Calculated properties

Formula  Space group  System  Theory  Result  experiment
SiGe3  P3m1  -1.5% biaxial strain in the (0001) plane  SCAN  cell volume per atom 21.5 Å³/atom  -
HgGa2S2Se2  C2  +4.5% shear strain between [100] and [010]  HSE06  calculated direct gap E<sub>g</sub>,dir 2.116 eV  -
calcium scandium oxide (CaSc<sub>2</sub>O<sub>4</sub>)  Fd-3m  -  BLYP  cell volume per atom 14.0 Å³/atom  CaSc2O4 (Pnma): volume = 12.20 Å³/atom (diffraction)
thallium beryllium bromide (Tl<sub>2</sub>BeBr<sub>4</sub>)  P2<sub>1</sub>/m  -  r2SCAN+rVV10  r.m.s. amplitude of vibration of bromine parallel to the a axis at 298 K 0.173 Å; root-mean-square displacement of bromine atoms along b at 298 K 0.184 Å; root-mean-square displacement of bromine along the c axis at 298 K 0.161 Å  -